{"compound": "K2Ag4S3", "space_group": "C2/m", "method": "r2SCAN+SOC", "remark": "The undoped crystal's own electrons and holes change the coefficient by 10 μV/K or more up to 10¹⁹ per cm³ at 600 K and up to 10¹⁹ at 900 K, and the second set's often at heavier doping and lower temperature too. Those values hang on the gap, and on giving electrons and holes the same relaxation time. r2SCAN usually makes a gap too narrow. HSE06 gives these bands a gap of 0.88 eV", "S_undoped(300 K) with DOS scattering [μV K⁻¹]": -491, "S_undoped(600 K) with DOS scattering [μV K⁻¹]": -257, "S_undoped(900 K) with DOS scattering [μV K⁻¹]": -165}
{"compound": "CdHg4Se5", "space_group": "Imm2", "method": "DFT-r2SCAN", "lowest ω_opt(Γ) (< 0 if imaginary) [cm⁻¹]": 14.91}
{"compound": "CoTiWO6", "space_group": "P-31c", "method": "r2SCAN+U", "Co spin moment magnitude (with SOC) [Bohr magnetons]": 2.65}
{"compound": "KMnCl3·2H2O", "space_group": "P-1", "method": "r2SCAN+U", "avg. spin mag. moment per Mn (own + induced) [Bohr magnetons]": 5}
{"compound": "Ba3GeO5", "space_group": "P-43m", "method": "DFT-HSE06", "remark": "without LO-TO splitting", "top zone-centre optical mode [cm⁻¹]": 754}
{"compound": "Ba3Si4P6(011)", "space_group": "P21/m", "system": "top layer 2 Ba, then Si, from the bulk band edges", "method": "DFT-HSE06", "conduction band minimum below the vacuum level [eV]": 2.68}
{"compound": "Zr2RhPt9", "space_group": "P4/mmm", "method": "DFT-r2SCAN", "EFG tensor eigenvalue Vzz for Zr [×10²¹ V/m²]": -0.78, "ηQ(Zr)": 0.80, "Zr quadrupolar coupling magnitude [MHz]": 3.32, "maximum zirconium nuclear quadrupole resonance (NQR) frequency [MHz]": 0.907, "EFG tensor eigenvalue Vzz for Rh [×10²¹ V/m²]": -2.01, "ηQ(Rh)": 0.41}
{"compound": "Dy4Si3S12", "space_group": "P21/c", "method": "DFT-r2SCAN", "electron effective mass for density of states calculations [m₀]": 2.1, "effective density of states in the conduction band at room temperature [cm⁻³]": 7.7e+19, "ΔE to next CB [eV]": 0.00, "mh* [m₀]": 3.3, "density-of-states mass md* for holes [m₀]": 4.2, "Nv at room temperature [cm⁻³]": 2.2e+20}
{"compound": "Cu3AlGa2Te6", "space_group": "Cm", "system": "ordered Cm structure with 40% unlike-atom pairs", "method": "PET-MAD-S 1.6 (machine-learned potential)", "V/N [Å^3/atom]": 27.6}
{"compound": "C16H16Cl2O2Sn", "space_group": "Cc", "method": "r2SCAN+rVV10", "∂Eg/∂p [meV/GPa]": -93.5, "computed ∂Eg/∂(ln V) [eV]": 1.09, "computed direct band gap deformation potential ∂Eg,dir/∂ln V [eV]": 1.05, "modulus of hydrostatic compression [GPa]": 11.7}
{"compound": "cubic KI (100) deposited on orthorhombic Ca2Si (001)", "method": "r2SCAN+rVV10", "work of separation [J/m²]": 0.383, "shortest film–substrate distance [Å]": 3.22, "interface dipole Δ [eV]": -0.964}
{"compound": "Li2FeF4", "space_group": "I41/amd", "method": "r2SCAN+U", "density [g/cm^3]": 3.34, "energy relative to competing phases [meV atom⁻¹]": 69}
{"compound": "Ca12PtZn6", "space_group": "Im-3", "method": "DFT-r2SCAN", "density of states at the Fermi level [per eV per atom]": 0.85}
{"compound": "DyCr2Si2", "space_group": "I4/mmm", "method": "DFT-r2SCAN", "EFG tensor eigenvalue Vzz for Cr [×10²¹ V/m²]": 2.06, "ηQ(Cr)": 0.00, "Cr quadrupolar coupling magnitude [MHz]": 7.47, "maximum chromium nuclear quadrupole resonance (NQR) frequency [MHz]": 3.73, "EFG tensor eigenvalue Vzz for Si [×10²¹ V/m²]": 1.86, "ηQ(Si)": 0.00}
{"compound": "Na2PaSnTe4", "space_group": "P2/m", "method": "r2SCAN+rVV10", "Pa spin moment magnitude (with SOC) [Bohr magnetons]": 0.87, "net μ_spin (SOC) [μB per formula unit]": 0.95}
{"compound": "CaNiIn4", "space_group": "Cmcm", "method": "DFT-r2SCAN", "unit-cell parameter a [Å]": 4.407, "unit cell dimension b [Å]": 16.65, "cell parameter along the c axis [Å]": 7.316, "density [g/cm^3]": 6.904, "mean nearest-neighbour (NN) spacing [Å]": 2.786, "minimum interatomic distance [Å]": 2.558, "experiment": "a = 4.401, b = 16.549, c = 7.294 Å (diffraction, on the paper's own axes)"}